| Compound | Space group | System | Method | Remark | Result | measured |
|---|---|---|---|---|---|---|
| Sc₂Ir₆C | Fm3̄m | - | r²SCAN | - | shear modulus 152 GPa; Young's modulus 386 GPa | - |
| BaYIn₂ | P4/mmm | - | r²SCAN | - | interband ε2 (3 eV) 9.0; interband ε2 (5 eV) 5.1 | - |
| YAlTeO6 | P-31c | - | r²SCAN | - | formation energy -2.62 eV per atom | - |
| Ni₃Sn₄(100) grown on germanium difluoride (100) | - | - | r2SCAN+rVV10 | - | shortest distance across 2.00 Å | - |
| TiIrCoAl | F4̄3m | under an applied pressure of 8 GPa | HSE | - | calculated band gap 0.00 eV | - |
| beta-bismuth sesquioxide | - | - | r²SCAN | - | mean phonon frequency (Bi) 107 cm-1; mean phonon frequency (O) 351 cm-1 | - |
| TiOsIrIn | F4̄3m | - | GGA-PBEsol | - | elastic constant C44 127.2 GPa; Poisson's ratio (Hill average) 0.306; longitudinal speed of sound in a polycrystal 5.113 km/s; transverse speed of sound in a polycrystal 2.703 km/s; elastic Debye temperature 361.6 K | - |
| wurtzite zinc telluride | P6₃mc | - | Stillinger-Weber (force field) | - | volume 28.4 Å³ per atom | volume = 27.59 Å³/atom (diffraction) |
| MgHgO₂ | C2/c | - | r²SCAN | - | static dielectric constant 9.9 | - |
| CaCu₆Ga₂ | P4/mmm | - | PET-OMAD-S (machine-learned potential) | - | volume 14.6 Å³ per atom | - |
| Zr₂NiAu₃Al₂ | P3m1 | - | r²SCAN | - | states at the Fermi level per eV per atom of its element (Zr 4d) 0.81; states at the Fermi level per eV per atom of its element (Ni 3d) 0.54; states at the Fermi level per eV per atom of its element (Au 5d) 0.12; states at the Fermi level per eV per atom of its element (Al 3p) 0.34 | - |
| RuB2-type osmium diboride | - | (001) slab, top layer Os, then 2 B | r²SCAN | - | surface energy 3.10 J/m² | - |
| NbIr₂ | I4/mmm | - | WC | - | density of states within about 0.2 eV of the Fermi level 1.386 states/eV per atom; mean Fermi velocity 2.902 10⁵ m/s | - |
| a-Ge₄₈Te₁₄Se₃₈ | - | - | r2SCAN+rVV10 | a learned potential made the glass | density 4.968 g/cm³; Young's modulus 28.042 GPa; mean coordination 2.923; mean bond length 2.552 Å; formation energy -0.077 eV/atom | - |
| filled skutterudite SmFe₄P₁₂ | - | - | r²SCAN | - | field gradient Vzz (Sm) 0.00 ×10²¹ V/m²; field gradient Vzz (Fe) 3.24 ×10²¹ V/m²; field gradient's asymmetry (Fe) 0.00; field gradient Vzz (P) -5.47 ×10²¹ V/m²; field gradient's asymmetry (P) 0.68 | - |
| TaRuCoGa | F4̄3m | - | GGA-PBEsol | - | lattice constant a 6.025 Å; density 12.47 g/cm³; mean distance to the nearest neighbour 2.609 Å; shortest distance from Co to its first shell of neighbours 2.609 Å; longest distance from Co to its first shell of neighbours 2.609 Å | - |